Simulation summary

1. WVC$_{2}$ in P-3m1: MACE-MPA-0 (machine-learned potential) incompressibility 431 GPa
2. RbNaCu2O4 in P21/m: r2SCAN+rVV10 incompressibility 47 GPa
3. EuPtCd in Pnma: r2SCAN incompressibility 76 GPa
4. CuPt-ordered InGaP2 in R3m: PET-OMAD-S (machine-learned potential) incompressibility 70 GPa
5. Cd$_{3}$SnSe$_{4}$ in P4/mmm: PET-OMAD-S (machine-learned potential) incompressibility 64 GPa
6. Lu2HgSe4 in Fd-3m: r2SCAN+rVV10 incompressibility 62 GPa
7. ScAl$_{2}$N$_{3}$ in P3m1: PET-OMAD-S (machine-learned potential) incompressibility 172 GPa
8. lithium metaborate in P2$_{1}$: r2SCAN incompressibility 58 GPa
9. hcp lithium in P6$_{3}$/mmc: PBE incompressibility 14 GPa; vs observed: Li (Im-3m): bulk modulus 12.1 GPa
10. TlBiTeSe in C2/m: PBEsol incompressibility 38 GPa
11. CuAu-ordered Ga$_{2}$PAs: PBEsol incompressibility 77 GPa
12. smithsonite (zinc carbonate) in R-3c, at 10 GPa: PBEsol incompressibility 180 GPa; vs observed: ZnCO3 (R-3c) at ambient pressure: bulk modulus 124 GPa (compression equation of state)
13. rock-salt scandium monoselenide: PET-OMAD-S (machine-learned potential) incompressibility 96 GPa
14. AlHfCN in R3m: PBEsol incompressibility 230 GPa
15. Nb3Mo in Fm-3m: PET-OMAD-S (machine-learned potential) incompressibility 172 GPa; vs observed: Nb0.75Mo0.25 (alloy, Im-3m): bulk modulus 188.8 GPa (298 K, ultrasonic pulse superposition)
16. 4H-Ag in P63/mmc: r2SCAN incompressibility 103 GPa; vs observed: Ag (Fm-3m): bulk modulus 100 GPa (approximate value)
17. LiBeSb in F-43m: r2SCAN incompressibility 53 GPa
18. aluminum antimonide: LDA incompressibility 56 GPa; vs observed: bulk modulus 58.2 GPa (zincblende)
19. Re$_{2}$NiOs in Cmcm: r2SCAN incompressibility 371 GPa
20. beryllium telluride in F-43m, at 2 GPa: PBEsol incompressibility 68 GPa; vs observed: BeTe (F-43m) at ambient pressure: bulk modulus 66.8 GPa
21. RuW$_{2}$MoC$_{4}$ in Pmm2: r2SCAN incompressibility 380 GPa
22. CdZn$_{2}$Sb$_{2}$ in P-3m1: PBEsol incompressibility 55 GPa
23. ZrHg$_{3}$SnTe in P4/nmm: r2SCAN incompressibility 34 GPa
24. MoGeC$_{2}$ in R3m: PBEsol incompressibility 198 GPa